Calculated properties

formula, space group, case, functional, remark, result, experiment
Sr2AuSb, No. 225, -, HSE06, -, theoretical band gap 0.9 eV, -
ordered Ba0.5Ca0.5PtSn2, No. 38, -, r2SCAN, -, bulk elastic modulus 60 GPa, -
Sr10CuFe4O20, I4/m, -, HSE06, -, theoretical spin-resolved band gap (one channel) 2.29 eV, -
ZrNb2C3, No. 71, -, r2SCAN+DMFT at 600 K with a fixed double counting, -, magnetic-ion contribution to the states at the poorer edge of the DMFT gap (0 if there is no gap or a wide band sets it) 0.00 %, -
La2CoRu2Ni, No. 12, -, optPBE-vdW, -, electronic density of states near the Fermi level (within about 0.2 eV) 0.792 states/eV per atom; spin polarisation in the vicinity of the Fermi level -11.23 %; highest spin moment of any atom 1.037 μ_B, -
Cs3Cr2I9, P63/mmc, -, r2SCAN+U+rVV10, -, E_hull 0.0 meV per atom; ρ 4.86 g/cm^3; SOC-corrected formation energy -1.110 eV/atom, -
Sr2Cu2Sn3, No. 63, -, r2SCAN, -, atomic volume 25 A^3/atom, -
rutile MoO2, -, -, r2SCAN, -, lowest zone-center optical phonon frequency (negative if imaginary) 160.2 1/cm, -
3C-SiC, No. 216, -, revPBE+D3, -, unit-cell parameter a 4.333 Å, "a = 4.36 Å (3C, 300 K)"
ordered Ta0.5Nb0.5Mo (010) surface, No. 35, 6.9 Å film, PBEsol, -, electronic density of states near the Fermi level (within about 0.2 eV) 1.005 states/eV per atom, -
scheelite-type BaMoO4, I41/a, -, r2SCAN, -, bulk elastic modulus 63 GPa, "bulk modulus = 56 GPa (scheelite, high-pressure synchrotron powder X-ray diffraction)"
TaFe2Pt (100) surface, No. 119, 3.7 Å film, HSE06, -, vacuum work function 4.3 eV, -
Ag2SnCl6, No. 148, -, perturbation theory (r2SCAN), -, ε∞ used in AMSET 3.6, -
MgHgSe2, P-4m2, at 300 K, r2SCAN+rVV10, -, lattice contribution to the thermal conductivity 1.2 W/m-K; κL (isotopically pure) 1.3 W/m-K; phonon thermal conductivity for a grain size of 100 nm 1.0 W/m-K; thermal diffusivity α (lattice only) 0.87 mm²/s; constant-volume volumetric heat capacity ρc_v 1.43 MJ/(m³ K); mode-heat-capacity-weighted average anharmonic linewidth as a percentage of frequency 6.6, -
NbTiGe2, No. 10, on the lattice of HfTiGe2, r2SCAN, -, electronic density of states near the Fermi level (within about 0.2 eV) 0.525 states/eV per atom; mean Fermi velocity ⟨vF⟩ 4.530 10⁵ m/s; ħω_p (directional average) 4.590 eV; orientation-averaged ρλ product 13.09 10⁻¹⁶ Ω m², -
PbZnSeTe, P3m1, -, PBEsol, -, formation energy from the elements -0.3 eV/atom, -
MgAl2Te4, No. 82, -, r2SCAN and r2SCAN+rVV10, signs depend on the cell's orientation, r41^ion -0.29 pm/V; r63^ion 0.07 pm/V; r13^ion 0.04 pm/V; r51^ion -0.06 pm/V, -
In3As2, No. 166, on the lattice of Sc3As2, PBEsol, -, lowest zone-center optical phonon frequency (negative if imaginary) 65.03 1/cm, -
NaLuO2, No. 141, on the lattice of NaTbO2, r2SCAN, -, theoretical band gap 4.2 eV, -
Sr2LaTaN4, No. 31, p-type carriers, HSE06 + spin-orbit coupling, -, Seebeck coefficient at 300 K and a carrier concentration of 1e+18 cm⁻³ 626 uV/K; Seebeck coefficient at 300 K and a carrier concentration of 1e+19 cm⁻³ 428 uV/K; Seebeck coefficient at 300 K and a carrier concentration of 1e+20 cm⁻³ 232 uV/K; Seebeck coefficient at 300 K and a carrier concentration of 1e+21 cm⁻³ 64 uV/K, -
Li2CN2, No. 139, "Cu_i, in the growth that favours it most", r2SCAN with HSE06 band edges, -, formation energy E_f of the defect with charge 0 for a Fermi level at the top of the valence band 3.83 eV; formation energy E_f of the defect with charge -1 for a Fermi level at the top of the valence band 7.30 eV, -
Sc3Si5, No. 189, -, PBEsol, -, ρ 3.51 g/cm^3; formation energy with respect to competing phases -22 meV per atom; total DOS at the Fermi energy 0.43 per eV per atom, -
CdHCl3, P21/m, -, r2SCAN + spin-orbit coupling, -, SOC-corrected r2SCAN band gap 4.30 eV, -
C6H9GdO9, No. 4, -, r2SCAN+rVV10 shifted to the HSE06 gap, -, static refractive index n(0) 1.60; high-frequency dielectric constant 2.55; real part of the complex refractive index at 589 nm 1.61; birefringence in the long-wavelength limit 0.039; birefringence (λ = 589 nm) 0.041; νd 67, -